DFT results

TM predicts that Al2B2P3Sb (space group No. 160) has a volume of 17.4 Å³/atom.
r2SCAN gives MnTe3Zn2 (space group No. 36) a volume of 29.6 Å³/atom.
PBEsol gives C2Si3 (space group Imm2) a volume of 11.8 Å³/atom.
SevenNet-0+D3(BJ) (machine-learned potential) predicts that C6H8FNS2 (space group No. 76) has a volume of 9.2 Å³/atom.
r2SCAN predicts that Ca4PdPt (space group No. 123) has a volume of 28.4 Å³/atom.
SCAN predicts that ScSnY (space group No. 129) has a volume of 26.1 Å³/atom.
OFR2 gives H6PdSr (space group No. 166) (-0.75% uniaxial strain along [0001]) a volume of 10.0 Å³/atom.
rev-vdW-DF2 gives monoclinic NiP2 a volume of 14.7 Å³/atom. In experiments on NiP2 (C2/c), the volume is 14.59 Å³/atom (diffraction).
r2SCAN gives Rh3Ga4 (space group R-3m) a volume of 14.8 Å³/atom.
r²SCAN+rVV10 gives Cs2P3Se6 (space group No. 14) a volume of 31.8 Å³/atom. In the lab, it shows a volume of 31.51 Å³/atom (100 K, diffraction).
HSE06+D3 predicts that BaSn2 (space group No. 164) has a volume of 33.6 Å³/atom. Experiment gives BaSn2 (P-3m1) a volume of 34.65 Å³/atom (293 K, diffraction).
r2SCAN predicts that B12H12IK3 (space group No. 166) has a volume of 12.0 Å³/atom. As measured, B12H12IK3 (R-3m) has a volume of 12.19 Å³/atom (diffraction).
r2SCAN predicts that AcNPRh (space group No. 129) has a volume of 16.8 Å³/atom.
r2SCAN gives AuF6Sr (space group No. 2) a volume of 13.3 Å³/atom.
BEEF-vdW gives Ba2CoO6Os (space group No. 225) (remark: not the ground state) a volume of 13.5 Å³/atom.
r²SCAN+rVV10 predicts that C34H22N6O14Zn4 (space group No. 2) has a volume of 9.8 Å³/atom.
PET-OMAD-S (machine-learned potential) predicts that Al4As2NP (space group No. 82) has a volume of 18.3 Å³/atom.
Stillinger-Weber (force field) gives CdSeTe3Zn3 (space group No. 38) a volume of 28.1 Å³/atom.
MS0 predicts that Cu2HgSe2Te2Zr (space group No. 42) (+1% biaxial strain in the (100) plane) has a volume of 27.1 Å³/atom.
r2SCAN predicts that Mg3Pd12Te (space group No. 123) has a volume of 15.5 Å³/atom.
r2SCAN predicts that ZrMoSi4C6 (space group Pmm2) has a volume of 11.7 Å³/atom.
MACE-MPA-0 (machine-learned potential) predicts that Hf3MgN4 (space group No. 221) has a volume of 11.3 Å³/atom.
r2SCAN predicts that Ge2MoSi2Ti (space group No. 38) (-2% uniaxial strain along [001]) has a volume of 14.4 Å³/atom.
r2SCAN predicts that NiSbAs (space group Pmn21) has a volume of 18.6 Å³/atom.
PBEsol predicts that SrCaF4 (space group P4/nmm) (4 + 4 superlattice) has a volume of 14.6 Å³/atom.
PBEsol gives RbSe (space group P-62m) a volume of 37.4 Å³/atom.
r2SCAN gives SrPd6SiAs3 (space group P-6m2) a volume of 16.8 Å³/atom.
GAM gives HgZn3S4 (space group R3m) a volume of 22.4 Å³/atom.
SevenNet-l3i5 (machine-learned potential) predicts that AgY (space group No. 221) has a volume of 24.4 Å³/atom. As measured, it has a volume of 23.52 Å³/atom (diffraction).
r2SCAN predicts that HfMgO6Sc2 (space group No. 146) has a volume of 11.6 Å³/atom.
r²SCAN+rVV10 gives Cr3MnSe8 (space group No. 166) a volume of 21.0 Å³/atom.
r²SCAN+rVV10 predicts that Nb2Te (space group P4/nmm) has a volume of 21.6 Å³/atom.